Simulation summary

Formula & Space group & Theory & Bulk modulus K [GPa] & expt. \\
\hline
RhNiHfMg & F-43m & r2SCAN & 152 & - \\
C16H22Se8 & P-1 & rVV10 & 10 & - \\
NbFeB & P-62m & r2SCAN & 238 & - \\
VTa2WC3 & R3m & PBEsol & 305 & - \\
mercuric molybdate & C2/c & r2SCAN+U & 72 & - \\
strontium metagermanate & Pm-3m & r2SCAN, Reuss's bound at 300 K & 180 & bulk modulus = 194 GPa (powder X-ray diffraction in a diamond anvil cell) \\
AlGaAu2La & I-4m2 & r2SCAN & 101 & - \\
Y6CS2 & C2/m & r2SCAN+rVV10 & 63 & - \\